Within r²SCAN, Sc4C7 (space group No. 14) is found to have a distance between nearest carbon atoms of 1.31 angstrom and a nearest-neighbour Sc–C distance of 2.23 angstrom.
Within r2SCAN+D3(BJ), BaSrH2N2 (space group No. 38) is found to have an average high-frequency dielectric constant of 4.185 and an orientationally averaged refractive index in the long-wavelength limit of 2.046.
Within r2SCAN+U+rVV10, Tl2Cu3Br8 (space group No. 12) is found to have a plasma frequency of 1.68 eV, an rms band velocity at the Fermi level of 2.91 ×10⁵ m/s, a ρ_0 × λ of 53.3 ×10⁻¹⁶ Ω m², a minimum plasma energy ħω_p of 1.12 eV, a max. plasma freq. of 2.09 eV and a product of resistivity and electron mean free path along the most favourable axis of 35.5 ×10⁻¹⁶ Ω m².
Within r²SCAN, LaAg2Sn (space group Fm-3m) is found to have an ε_2^inter(0.5 eV) of 17, an ε_2^inter(0.75 eV) of 20, an ε_2^inter(1 eV) of 23, an ε_2^inter(1.25 eV) of 21, an ε_2^inter(1.5 eV) of 24 and an ε_2^inter(2 eV) of 16.
Pt3Ga (space group Fmmm) was studied in r²SCAN, where its D(E) averaged from about 0.4 eV below to about 0.4 eV above E_F equals 0.832 states/eV per atom and its maximum zone-centre vibrational frequency of the computational cell equals 188.6 1/cm.
LiLa4CoO8 (space group No. 65) was studied in r2SCAN+U, where its hull distance equals 0.0 meV/atom and its volumetric mass density equals 6.82 g/cm^3.
Within r²SCAN, RhSb2 (space group No. 58) is found to have a Re ε_r at 633 nm wavelength of 16 and an optical dielectric constant (imaginary part, 633 nm) of 14.
Within r²SCAN, an interstitial copper atom at the interface of AlN grown on (0001)-oriented GaN (2.85 x 10^14 cm^-2) is found to have an energy change on moving from the main interface site to an interstitial site in the interior of GaN of -0.24 eV, an E_rel of the interface interstitial vs. the main interface site of 0.00 eV and an energy change on moving from the main interface site to an interstitial site in the interior of AlN of 0.58 eV.
Within HSE06, HfTaCd (space group No. 129) is found to have a D(E) averaged from about 0.2 eV below to about 0.2 eV above E_F of 0.443 states/eV per atom.
Within PBEsol, Sr2H3Br (space group P-3m1) is found to have an ε_s of 10.9.
CoHF3 (space group No. 14) was studied in r2SCAN+rVV10, where its sliding energy barrier equals 143.35 meV Å⁻² and its energy barrier for interlayer sliding at the more resistant gap if two exist equals 143.35 meV Å⁻².
CuTiNS (space group No. 166) (under 8 GPa pressure) was studied in r²SCAN (remark: doubtful: the gap is so narrow that the bands may be crossed or inverted), where its calculated minimum direct band gap equals 0.820 eV.
Within r2SCAN+rVV10, InGaSiSe2 (space group No. 156) (temperature: 300) is found to have a lattice contribution to the c-axis thermal conductivity at 300 K from Boltzmann transport theory at the r2SCAN level of 0.75 W/(m·K).
Within PBEsol, ZrScRh10 (space group No. 12) is found to have a softest optical mode frequency at q = 0 (negative if unstable) of 94.64 1/cm.
The random-alloy phase of ScxHf1−xCoGe (x = 0.25) (space group No. 62) was studied in r²SCAN, where its average volume per atom equals 15.2 Å³/atom.
Lu6CoRhNi4 (space group No. 139) was studied in HSE06, where its D(E) averaged from about 0.4 eV below to about 0.4 eV above E_F equals 0.417 states/eV per atom, its spin polarization near the Fermi level equals 16.42 % and its largest local magnetic moment (spin contribution) equals 1.669 Bohr magnetons.
Sr3CaFe2Re2O11 (space group No. 123) was studied in r2SCAN+U, where its ΔE_f equals -2.40 eV per atom.
MnFeCo3Ni3 (space group No. 66) (+2% (001) biaxial strain) was studied in MEAM (force field), where its elastic strain energy equals 6.523 meV/atom and its half-trace of the in-plane stress tensor (compression negative) equals 4.533 GPa.
Within r²SCAN, Sc2Pt2CuZn (space group Ibam) is found to have a Sc 3d electron count per atom (filled states) of 1.8, an occupied Sc 3d band centre relative to E_F of -2.59 eV, a Pt 5d electron count per atom (filled states) of 9.1, an occupied Pt 5d band centre relative to E_F of -3.82 eV, a Cu 3d electron count per atom (filled states) of 9.8 and an occupied Cu 3d band centre relative to E_F of -2.91 eV.
Within r²SCAN, Mn3STe2 (space group No. 44) (remark: not the ground state) is found to have a volumetric mass density of 4.357 g/cm^3, a mean NN distance of 2.553 angstrom, a lattice parameter along the a axis of 4.331 angstrom, a b of 13.05 angstrom, a cell length c of 6.098 angstrom and an average Mn-site bond length (4 nearest neighbors) of 2.660 angstrom.
Within r2SCAN with spin–orbit coupling, CuSe2Cl (space group No. 14) (remark: The undoped crystal's own electrons and holes change the coefficient by 10 μV/K or more up to 10¹⁸ per cm³ at 600 K and up to 10¹⁹ at 900 K, and the second set's often at heavier doping and lower temperature too. Those values, of which some even have their sign reversed, hang on the gap, and on giving electrons and holes the same relaxation time. r2SCAN usually makes a gap too narrow) is found to have an intrinsic thermopower along the most conductive direction at 600 K of -285 uV/K, an intrinsic thermopower along the most conductive direction at 900 K of -250 uV/K, a thermopower S at 900 K (undoped, direction of second-highest electrical conductivity) of -278 uV/K and a thermopower S at 600 K (undoped, direction of third-highest electrical conductivity) of -222 uV/K.
Measurements on C52H46O4 (P-1) find a volume of 9.51 Å³/atom (100 K, diffraction). C52H46O4 (space group P-1) was studied in rVV10 (remark: doubtful: the cell isn't fully relaxed), where its average volume per atom equals 9.1 Å³/atom.
NiPbTeO6 (space group No. 149) was studied in r²SCAN, where its calculated E_gap equals 0.56 eV.
Within HSE06, ZnGa2PbN4 (space group No. 25) is found to have a calculated minimum direct band gap of 0.399 eV.
Within r2SCAN+rVV10, Sn3Bi3Sb (space group No. 2) is found to have a distance between nearest tin atoms of 3.01 angstrom, a nearest-neighbour Sn–Sb distance of 3.03 angstrom and a nearest-neighbour Sn–Bi distance of 3.10 angstrom.
Within r2SCAN+rVV10, Sc5Se4S (space group No. 87) is found to have a net spin moment of 0.00 Bohr magnetons per atom.
The 119Sn Mössbauer spectrum of CrAu14Sn (space group Amm2) was studied in r²SCAN, where its isomer shift (IS) at the Sn site relative to CaSnO3 or SnO2 equals 2.00 mm/s, its Sn Mössbauer ΔE_Q equals 0.92 mm/s, its EFG V_zz (Sn) equals -11.1 ×10²¹ V/m² and its η_Q(Sn) equals 0.10.
Within r2SCAN+U, Li3Ni5OF11 (space group No. 1) is found to have an average Bader volume of Li of 3.0 Å3, an average Bader volume of Ni of 8.9 Å3, an average Bader volume of O of 13.0 Å3 and an average Bader volume of F of 12.8 Å3.
Ca2NiGa7 (space group No. 115) was studied in r²SCAN, where its ε_2^inter(3 eV) equals 17 and its ε_2^inter(5 eV) equals 7.0.
La4Ag3Zn2 (space group P-3m1) was studied in r²SCAN, where its plasma frequency equals 3.06 eV, its rms band velocity at the Fermi level equals 3.53 ×10⁵ m/s, its ρ_0 × λ equals 19.8 ×10⁻¹⁶ Ω m², its minimum plasma energy ħω_p equals 2.54 eV, its max. plasma freq. equals 3.28 eV and its product of resistivity and electron mean free path along the most favourable axis equals 17.4 ×10⁻¹⁶ Ω m².
N on Se's site in PtGeSe (space group Pca21) (in the growth that favours it most) was studied in r2SCAN with HSE06 band edges, where its E_f(q = 0, E_F = E_VBM) equals 3.72 eV and its E_f(q = -1, E_F = E_VBM) equals 4.14 eV.
Within r²SCAN, YCu9Ag2 (space group No. 166) is found to have an average Bader volume of Y of 14.7 Å3, an average Bader volume of Cu of 13.0 Å3 and an average Bader volume of Ag of 17.7 Å3.